Simulation summary

[r2SCAN, quasi-harmonic to first order, at constant pressure, with the electrons' part, if any] PrTl2 [Cmmm]: CP (r²SCAN, T = 300 K) = 77.7 J/(mol K)
[r2SCAN] tetragonal Zr8Si [I4/mmm]: energy above the convex hull = 140 meV/atom, cohesion energy = 5.71 eV/atom, density of states at the Fermi level = 0.88 per eV per atom, bare electronic specific heat coefficient γ = 18.63 mJ/(mol K²), density ρ = 6.43 g cm⁻³
[r2SCAN] rhombohedral ZnAlPS [R3m]: isochoric heat capacity CV at T = 50 K = 17.2 J/(mol K), isochoric heat capacity CV at T = 100 K = 42.0 J/(mol K), isochoric heat capacity CV at T = 200 K = 73.2 J/(mol K), isochoric heat capacity CV at T = 298 K = 85.6 J/(mol K), isochoric heat capacity CV at T = 600 K = 96.0 J/(mol K), isochoric heat capacity CV at T = 1000 K = 98.4 J/(mol K)
[r2SCAN] hexagonal TaCu2 [P6/mmm]: energy above the convex hull = 30 meV/atom, cohesion energy = 5.22 eV/atom, density of states at the Fermi level = 0.30 per eV per atom, bare electronic specific heat coefficient γ = 2.10 mJ/(mol K²), density ρ = 12.65 g cm⁻³, ΔHf (incl. SOC) = 0.033 eV/atom
[r2SCAN] tetragonal PdPt2Zn4 [I4/mmm]: energy above the convex hull = 40 meV/atom, cohesion energy = 3.59 eV/atom, density of states at the Fermi level = 0.23 per eV per atom, bare electronic specific heat coefficient γ = 3.85 mJ/(mol K²), density ρ = 11.65 g cm⁻³, ΔHf (incl. SOC) = -0.517 eV/atom
[PET-OMAD-S (machine-learned potential)] L12 ScAl3 [Pm-3m]: average linear thermal expansion coefficient at room temperature = 14.85 ×10⁻⁶ K⁻¹, mean Gruneisen parameter ⟨γ⟩ (300 K) = 1.679, heat capacity at constant pressure (300 K) = 91.28 J/(mol K), absolute entropy at 298.15 K = 95.68 J/(mol K); vs expt.: linear thermal expansion coefficient = 16 10⁻⁶/K (polycrystal, 298 to 1173 K, push-rod dilatometry)
[r2SCAN] famatinite-type Cu3SbSe4: S_vib at 50 K = 48.0 J/(mol K), S_vib at 100 K = 125.6 J/(mol K), S_vib at 200 K = 240.8 J/(mol K), S_vib at 298 K = 316.0 J/(mol K), S_vib at 600 K = 452.0 J/(mol K), S_vib at 1000 K = 553.6 J/(mol K); vs expt.: standard entropy = 358 J/(mol K) (298 K, EMF)
[r2SCAN+rVV10] BaP3 [C2/m]: isochoric heat capacity CV at T = 50 K = 26.8 J/(mol K), isochoric heat capacity CV at T = 100 K = 51.6 J/(mol K), isochoric heat capacity CV at T = 200 K = 77.6 J/(mol K), isochoric heat capacity CV at T = 298 K = 88.0 J/(mol K), isochoric heat capacity CV at T = 600 K = 96.4 J/(mol K), isochoric heat capacity CV at T = 1000 K = 98.4 J/(mol K)
[r2SCAN] tetragonal LaCu2Al9 [I4_1/amd]: energy above the convex hull = 49 meV/atom, cohesion energy = 3.90 eV/atom, density of states at the Fermi level = 0.44 per eV per atom, bare electronic specific heat coefficient γ = 12.4 mJ/(mol K²), density ρ = 4.19 g cm⁻³
[r2SCAN] LaAg2Sn [Fm-3m]: energy above the convex hull = 129 meV/atom, cohesion energy = 3.65 eV/atom, density of states at the Fermi level = 0.43 per eV per atom, bare electronic specific heat coefficient γ = 4.08 mJ/(mol K²), density ρ = 8.41 g cm⁻³, ΔHf (incl. SOC) = -0.412 eV/atom
[ab initio molecular dynamics (r2SCAN, at a learned potential's melting point)] NiSi5 [P-3m1], temperature: melting, phases: both: latent heat of fusion (AIMD) = 232.2 kJ/mol, solid-to-liquid volumetric change at the melting point = -5.3 %, density ρ in the molten state at the predicted melting temperature (ab initio MD) = 3.27 g cm⁻³, mean self-diffusion coefficient D of the liquid at the calculated melting temperature from ab initio molecular dynamics = 5.9 10⁻⁵ cm²/s, electronic density of states at the Fermi energy, N(EF), in the molten state at the predicted melting temperature (ab initio MD) = 0.40 per eV and atom, mean atomic volume of the crystal at the computed melting point from first-principles molecular dynamics = 17.78 Å^3/atom
[PBEsol+DMFT] trigonal PdCu2Te6 [P-31m], (0001) in-plane biaxial strain of +1.5%: γel = 10.629 mJ/(mol K²)
[r2SCAN] hexagonal AlZr3N2 [P6_3/mmc]: energy above the convex hull = 46 meV/atom, cohesion energy = 6.48 eV/atom, density of states at the Fermi level = 0.39 per eV per atom, bare electronic specific heat coefficient γ = 5.46 mJ/(mol K²), density ρ = 6.11 g cm⁻³
[r2SCAN] orthorhombic LaNiSn3 [Cmmm]: energy above the convex hull = 0.0 meV/atom, cohesion energy = 4.26 eV/atom, density of states at the Fermi level = 0.31 per eV per atom, bare electronic specific heat coefficient γ = 3.65 mJ/(mol K²), density ρ = 7.53 g cm⁻³, ΔHf (incl. SOC) = -0.586 eV/atom
[r2SCAN+rVV10] rhombohedral TeSe2 [R-3m]: isochoric heat capacity CV at T = 50 K = 37.8 J/(mol K), isochoric heat capacity CV at T = 100 K = 60.3 J/(mol K), isochoric heat capacity CV at T = 200 K = 70.5 J/(mol K), isochoric heat capacity CV at T = 298 K = 72.9 J/(mol K), isochoric heat capacity CV at T = 600 K = 74.4 J/(mol K), isochoric heat capacity CV at T = 1000 K = 74.7 J/(mol K)
[r2SCAN] tetragonal RuAl2 [I4/mmm]: S_vib at 50 K = 2.1 J/(mol K), S_vib at 100 K = 12.6 J/(mol K), S_vib at 200 K = 40.8 J/(mol K), S_vib at 298 K = 64.5 J/(mol K), S_vib at 600 K = 112.5 J/(mol K), S_vib at 1000 K = 150.0 J/(mol K)